formula, source, value [kJ/mol]
"HfO2 (Fm-3m, powder): Enthalpy of the transition of HfO2 from monoclinic (P21/c) to cubic fluorite, H(fluorite) minus H(monoclinic), per mole of HfO2; positive means the monoclinic phase lies lower, here by 32.5 +/- 1.7 kJ/mol. Obtained by extrapolating calorimetric data on cubic yttria-stabilized hafnia to zero yttria with a quadratic fit", measured, 32.5
"Cu (Fm-3m): Heat released when a metastable fcc Cu-Fe solid solution with 51 at.% Fe decomposes into fcc Cu and bcc Fe on heating to 923 K, per mole of alloy; positive means the solid solution lies higher in enthalpy than the separated phases", measured, 9.7
"AlNi3 (Pm-3m, polycrystal, 1522 K): Partial molar enthalpy of mixing of Ni in slightly Al-poor Ni3Al with 18.1 at.% Pt replacing Ni (Ni-24.0Al-18.1Pt), at 1522 K, per mole of Ni relative to pure solid Ni; positive is endothermic", measured, 6.1
"Hf (P63/mmc): Enthalpy to move hydrogen from hafnium hydride into interstitial solution in hcp α-Hf, per mole of H, from the Arrhenius slope of the terminal solid solubility for hydride precipitation at 350-550 °C (positive means dissolved H lies higher than H in the hydride; the reference is the hydride, not H2 gas)", measured, 44.5
"AlNi (Pm-3m): Activation energy for diffusion of dissolved hydrogen in stoichiometric single-crystal NiAl, from an Arrhenius fit of the measured diffusivity (approximate; a barrier to motion, not a heat of solution)", measured, 45
"Al2CoO4 (Fd-3m, powder): Quadratic coefficient beta of the Co-Al cation disordering enthalpy of CoAl2O4, dH = alpha*x + beta*x^2 per mole of formula units (x = inversion parameter, the number of Co-on-Al plus Al-on-Co antisite pairs per formula unit; alpha = 45.3 kJ/mol). Negative means each further antisite pair costs less as inversion grows. Uncertainty 1.2 kJ/mol; fitted to measured x from 0.11 to 0.25", measured, -18.3
"ZrO2 (P21/c, powder): Enthalpy of the monoclinic (P21/c) to cubic fluorite transition of ZrO2, H(cubic) minus H(monoclinic) per mole of ZrO2; positive means the cubic phase lies higher. Uncertainty 2.2 kJ/mol. Derived for pure ZrO2 from enthalpies of solution of yttria- and calcia-stabilized cubic zirconia at 975 K and 1045 K", measured, 13.5
"Pt (Fm-3m): Partial molar excess Gibbs energy (not enthalpy) of Fe at infinite dilution in solid fcc Pt, RT ln(gamma_Fe) per mole of Fe relative to pure Fe metal, at 1200-1400 degC; Margules parameter fitted to measured Fe activities; negative means dissolving is more favourable than ideal", measured, -138
"SnO2 (P42/mnm, powder): Enthalpy of segregation of Zn (added as ZnO) from the SnO2 lattice to grain boundaries, per mole of dopant, from the measured interface excess in ZnO-doped nanopowders (negative: Zn is more stable at the boundary than in the bulk)", measured, -47.2
"LiNbO3 (R3c, powder): Enthalpy of ilmenite-type LiNbO3 (Li and Nb in separate alternating layers of the octahedral sites) minus that of the ordinary lithium niobate arrangement, per mole of LiNbO3; positive means the ilmenite ordering is less stable (uncertainty 4.1 kJ/mol)", measured, 9.8
"FeS (P63/mmc, powder, 298 K): Standard Gibbs energy change for tetragonal FeS (mackinawite, P4/nmm) turning into troilite (P-62c), G(troilite) minus G(mackinawite), per mole of FeS; negative means troilite is the more stable. Each of the two formation energies is uncertain by about 2 kJ/mol", measured, -3.9